First-principles data

| formula | symmetry | case | experiment | functional | remark | result |
|---|---|---|---|---|---|---|
| Na$_3$O$_8$P$_2$Y | C2/m | - | - | PBEsol | - | volume 12.5 Å³ per atom |
| TiW$_7$ | Im-3m | - | - | PBEsol with spin–orbit coupling | - | plasma energy 5.5 eV; root mean square Fermi speed 0.71 ×10⁶ m/s; coupling weighted logarithmic mean phonon energy 20 meV; coupling weighted root mean square phonon energy 22 meV; lambda times mean square phonon energy 85 meV²; phonon energy below which half of lambda lies 20 meV |
| Cl$_6$LiSnV | P-31c | - | - | r²SCAN+U | - | electron density of states mass 10 m_e; effective density of conduction states at 300 K 8.1e+20 per cm³; distance to the next conduction band of its spin 1.08 eV; hole mass 1.0 m_e; hole density of states mass 1.4 m_e; effective density of valence states at 300 K 4.1e+19 per cm³ |
| AsGa$_2$Pd$_8$ | C2/m | - | - | r2SCAN | - | elastic constant (C11) 168 GPa; elastic constant (C12) 131 GPa; elastic constant (C13) 137 GPa; elastic constant (C22) 231 GPa; elastic constant (C23) 145 GPa; elastic constant (C33) 213 GPa |
| Bi$_2$ClEuO$_4$ | P4/mmm | - | - | r²SCAN shifted to the HSE06 gap | - | refractive index at long wavelengths 2.17; electronic permittivity 4.73; refractive index at 589 nm 2.25; birefringence at long wavelengths 0.090; birefringence at 589 nm 0.088; onset of direct absorption at 1 per μm 3.25 eV |
| Br$_3$TlZn | P1 | - | - | HSE06 | - | calculated least direct gap 4.51 eV; calculated band gap with spin-orbit coupling 4.03 eV; calculated least direct gap with spin-orbit coupling 4.07 eV |
| K2Ca4Si8O21 | P-1 | - | volume 13.75 Å³/atom (298 K, diffraction) | r2SCAN | - | volume 13.7 Å³ per atom |
| CPtV$_2$ | R3m | - | - | r2SCAN | without LO-TO splitting | top optical phonon 718 cm⁻¹ |
| FeIr$_4$Mn$_3$ | Pmmm | - | - | r2SCAN | - | colour CIELAB (L*) 85; colour CIELAB (a*) 0.00; colour CIELAB (b*) -1; colour CIELAB (C*) 1 |
| FeGa$_2$Hf | Pnma | - | - | r2SCAN | - | net moment 0.00 μB per atom |
| AuIn$_5$ | P4/mmm | - | - | MS-B86bl | - | calculated band gap 0.00 eV |
| Ba$_3$P$_4$ | Fdd2 | electron transport | - | r²SCAN with spin–orbit coupling | The undoped crystal's own electrons and holes change the coefficient by 10 μV/K or more up to 10¹⁸ per cm³ at 600 K and up to 10¹⁹ at 900 K, and the second set's often at heavier doping and lower temperature too. Those values hang on the gap, and on giving electrons and holes the same relaxation time. r2SCAN usually makes a gap too narrow. HSE06 gives these bands a gap of 1.09 eV | Seebeck coefficient at 300 K (doping 1e+18 per cm³) -482 μV/K; Seebeck coefficient at 300 K (doping 1e+19 per cm³) -288 μV/K; Seebeck coefficient at 300 K (doping 1e+20 per cm³) -133 μV/K; Seebeck coefficient at 300 K (doping 1e+21 per cm³) -45 μV/K |
| SnY$_2$Zn$_3$ | Fmmm | - | - | r2SCAN | - | net spin moment (with spin-orbit coupling) 0.39 μB per formula unit |
| In$_2$IrPd | P4/mmm | - | - | r2SCAN | - | absorption of a small sphere in water (400 to 700 nm) 21 μm²/μm³; absorption of a small sphere in water (700 to 1350 nm) 7.7 μm²/μm³ |
| AlBa$_2$BiSe$_5$ | Cmc2$_1$ | - | - | r²SCAN and r²SCAN+rVV10 | - | highest polar longitudinal frequency 397 cm-1 |
| AmFS | P4/nmm | - | - | HSE06 | - | calculated least direct gap 1.34 eV |